Crystal & Space group & Theory & Result & lab value \\
\hline
C11H10Cl2N4OZn & Fdd2 & r2SCAN meta-GGA & n$_a$ 1.698; refractive index for light polarized along the b axis 1.633; refractive index n$_c$ (E ∥ c) 1.633 & - \\
Al$_5$P$_3$S$_3$ & Pmm2, orthorhombic & r2SCAN meta-GGA & n$_a$ 2.424; refractive index for light polarized along the b axis 2.375; refractive index n$_c$ (E ∥ c) 2.404 & - \\
WSe$_2$ (tungsten diselenide) & P-6m2, hexagonal & r²SCAN and r²SCAN+rVV10 & ordinary refractive index 3.738; refractive index n$_c$ (E ∥ c) 2.346 & WSe2 (P63/mmc): refractive index = 3.99 (at 1550 nm, in the basal plane, spectroscopic ellipsometry), refractive index = 4.5 (at 589 nm, only one index listed) \\
Ag2Al2TeS3 & C2 & r2SCAN meta-GGA & refractive index with the optical electric field at polar angle 82° from the z-axis and azimuthal angle 0° from the x-axis 2.381; refractive index for light polarized along the b axis 2.424; refractive index with the optical electric field at polar angle 8° from the z-axis and azimuthal angle 180° from the x-axis 2.472 & - \\
KBrO$_3$ (potassium bromate) & R3m, rhombohedral & r2SCAN meta-GGA & ordinary refractive index 1.703; refractive index n$_c$ (E ∥ c) 1.571 & refractive index = 1.678 (trigonal, at 589 nm, in the basal plane), refractive index = 1.599 (trigonal, at 589 nm, along c) \\
KAs & P212121 & r²SCAN and r²SCAN+rVV10 & n$_a$ 3.021; refractive index for light polarized along the b axis 2.293; refractive index n$_c$ (E ∥ c) 2.277 & - \\
ZnInAlS$_4$ & I-4, tetragonal & r2SCAN meta-GGA & ordinary refractive index 2.273; refractive index n$_c$ (E ∥ c) 2.243 & - \\
Pb$_3$ZrTi$_2$O$_9$ & Cm, monoclinic & r2SCAN meta-GGA & refractive index with the optical electric field at polar angle 76° from the z-axis and azimuthal angle 180° from the x-axis 2.394; refractive index with the optical electric field at polar angle 14° from the z-axis and azimuthal angle 0° from the x-axis 2.465; refractive index for light polarized along the b axis 2.465 & - \\
Ag$_3$VSeS$_3$ & R3m, rhombohedral & r2SCAN meta-GGA & ordinary refractive index 2.405; refractive index n$_c$ (E ∥ c) 2.348 & - \\
Sr5Zr3F22 & P21212 & r2SCAN meta-GGA & n$_a$ 1.577; refractive index for light polarized along the b axis 1.553; refractive index n$_c$ (E ∥ c) 1.542 & - \\
As$_2$O$_3$ (arsenic trioxide) & P2$_1$, monoclinic & r2SCAN meta-GGA & refractive index with the optical electric field at polar angle 11° from the z-axis and azimuthal angle 0° from the x-axis 1.811; refractive index for light polarized along the b axis 1.961; refractive index with the optical electric field at polar angle 79° from the z-axis and azimuthal angle 180° from the x-axis 1.998 & As2O3 (arsenolite, Fd-3m): refractive index = 1.754 (at 589 nm) \\
Mg$_2$CdO$_3$ & Cc, monoclinic & r2SCAN meta-GGA & refractive index with the optical electric field at polar angle 15° from the z-axis and azimuthal angle 180° from the x-axis 1.868; refractive index for light polarized along the b axis 1.870; refractive index with the optical electric field at polar angle 75° from the z-axis and azimuthal angle 0° from the x-axis 1.874 & - \\
RbSr(CO$_3$)F & P-6m2, hexagonal & r2SCAN meta-GGA & ordinary refractive index 1.554; refractive index n$_c$ (E ∥ c) 1.450 & - \\
gamma-gallium selenide & - & r2SCAN meta-GGA & ordinary refractive index 2.726; refractive index n$_c$ (E ∥ c) 2.393 & GaSe (phase not stated): refractive index = 2.81 (single crystal, at 3391.3 nm, in the basal plane), refractive index = 2.54 (single crystal, at 1152.3 nm, along c) \\
MgGaAlTe$_4$ & I-4, tetragonal & r2SCAN meta-GGA & ordinary refractive index 2.642; refractive index n$_c$ (E ∥ c) 2.699 & - \\
hexagonal K2SiF6 & P63mc & r2SCAN meta-GGA & ordinary refractive index 1.386; refractive index n$_c$ (E ∥ c) 1.379 & K2SiF6 (Fm-3m): refractive index = 1.34 (at 589 nm); K2SiF6 (hieratite, cubic, Fm-3m): refractive index = 1.339 (at 589 nm) \\
BaZrGe$_3$O$_9$ & P-6c2, hexagonal & r2SCAN meta-GGA & ordinary refractive index 1.753; refractive index n$_c$ (E ∥ c) 1.781 & - \\
CaAl2O4 & P21 & r2SCAN meta-GGA & refractive index for light polarized along the b axis 1.664 & CaAl2O4 (P21/c): refractive index = 1.643 (at 589 nm) \\